| compound | space group | system | method | remark | result | experiment |
|---|---|---|---|---|---|---|
| Sr5(PO4)3(OH) | P6_3 | - | r²SCAN | - | average Bader charge of Sr 1.68 e; average Bader charge of H 0.52 e; average Bader charge of P 3.86 e; average Bader charge of O -1.58 e | - |
| NbFeSi | Pnma | - | r²SCAN | - | nearest-neighbour Fe–Si distance 2.36 angstrom; nearest-neighbour Nb–Si distance 2.60 angstrom | - |
| PbFI | - | sheet, uniaxially strained in-plane by +1%, normal to a shortest lattice vector | SevenNet-0 (machine-learned potential) | without LO-TO splitting | highest optical phonon frequency at Γ 239 cm^-1 | - |
| Al2CTe | I-42d | evaluated at temperature T = 600 K | r²SCAN | - | median mean free path of heat-carrying phonons 76 nm; median group velocity of heat-carrying phonons 3.2 km/s; median relaxation time of heat-carrying phonons 21 ps | - |
| alpha-beryllium hydride | Ibam | - | r²SCAN+D4 | - | mean atomic volume 7.6 Å³/atom | volume = 8.09 Å³/atom (diffraction) |
| GeSb2Te4 | R3m | interstitial Sb | r²SCAN+rVV10 with HSE06 band edges | further charges may be stable | unpaired-electron count n_unp at a net charge of +3 0.00; unpaired-electron count n_unp at a net charge of +2 1; unpaired-electron count n_unp at a net charge of +1 0.00 | - |
| CsRbSnCl6 | P312 | - | HSE06 | - | calculated Eg 4.38 eV | - |
| BeZnS2 | Pmn2_1 | - | SG4 | - | lowest zone-center optical phonon frequency (negative if imaginary) 80.99 cm^-1 | - |